Calculated properties

* CaGaSn in P63/mmc, holes: r2SCAN + spin-orbit coupling (remark: The undoped crystal's own electrons and holes change the coefficient by 10 μV/K or more up to 10²⁰ per cm³ at 300 K, up to 10²⁰ at 600 K and up to 10²¹ at 900 K, and the second set's often at heavier doping and lower temperature too. Those values, of which some even have their sign reversed, hang on the overlap, and on giving electrons and holes the same relaxation time. r2SCAN can close a real gap. HSE06 gives these bands no gap) Seebeck coefficient (1e+18 cm⁻³ doping, 900 K) -36 μV K⁻¹, Seebeck coefficient (1e+19 cm⁻³ doping, 900 K) -36 μV K⁻¹, Seebeck coefficient (1e+20 cm⁻³ doping, 900 K) -32 μV K⁻¹, Seebeck coefficient (1e+21 cm⁻³ doping, 900 K) 22 μV K⁻¹
* Zr-V-Ir compound ZrVIr in No. 74: r²SCAN mean Bader basin volume V_Bader of Zr 13.9 Å3, mean Bader basin volume V_Bader of V 12.1 Å3, mean Bader basin volume V_Bader of Ir 23.2 Å3
* LiTlCa₂Cl₆ (lithium thallium calcium chloride) in No. 146: r2SCAN+rVV10 shifted to the HSE06 gap long-wavelength limit of the optical refractive index n∞ 1.76, optical permittivity ε_opt 3.11, refractive index at 589 nm 1.80, long-wavelength refractive-index anisotropy 0.020, birefringence at 589 nm 0.022, Abbe's number 34
* HgTe in Pnma: HSE06 computed Eg (direct) 1.13 eV, computed SOC-corrected band gap 0.46 eV; vs measured: HgTe (F-43m): band gap 0 eV (a semimetal, at an unstated temperature); HgTe (zincblende, F-43m): band gap 0.0 eV (298 K, zero-gap, direct)
* Rb₂Cr₃MoF₁₂ (rubidium chromium molybdenum fluoride) in No. 12: r2SCAN+U number of electrons in occupied 2p states per F atom 5.7, EF-referenced center of mass of the occupied F 2p partial DOS -7.22 eV
* I4/mmm Y2BiO2(001) on F-43m ZnS(100): r2SCAN+rVV10 (remark: this method failed a lab check: work of separation) work of separation W_sep 2.51 J m-2
* Ca-Ag-Al compound CaAgAl₄ in No. 63: r²SCAN plasma energy ħω_p 4.37 eV, root-mean-square Fermi velocity 8.11 ×10⁵ m/s, ρ·λ 22.2 ×10⁻¹⁶ Ω m², minimum plasma energy ħω_p 3.32 eV, maximum plasma frequency 5.56 eV, resistivity–mean free path product along the best axis 14.6 ×10⁻¹⁶ Ω m²
* WFeLa₃O₆S₃ in No. 176: HSE06 computed E_gap 2.04 eV
* SO3 in P21/c, (10-1) surface, ending in O over S, from the bulk band edges: HSE06 surface electron affinity χ 3.12 eV
* LaAlSe₂ (lanthanum aluminum selenide) in No. 8, at 6 GPa: r²SCAN median energy of optical transitions 3.018 eV
* Cu₂LaGeN in No. 63: r²SCAN N(EF) 0.35 per eV per atom
* Al₂SiTe in No. 122, at 300 K: r2SCAN+rVV10 median mean free path of heat carriers 190 nm, median heat-carrier speed 2.6 km s⁻¹, median relaxation time of heat-carrying phonons 76 ps
* Zr4CuGe in I422: r²SCAN volume 19.6 Å3/atom
* kesterite-type SnZnCu₂S₄: HSEsol computed E_gap 1.42 eV
* ZnP₄ (zinc phosphide) in No. 92, C_P, site 8b at 0.07 0.68 0.8: HSE06 (+1/0) donor level above the valence band 0.36 eV, donor ionization energy (+1/0) 1.19 eV, acceptor ionization energy (0/−1) 0.45 eV, (0/−1) acceptor level below the conduction band 1.10 eV
* C3H4KN3OS3 in P-1: r2SCAN+rVV10 electron effective mass along an axis tilted 2 degrees from [101̄] 0.80 m0, electron effective mass at 23° from the a axis 6.2 m0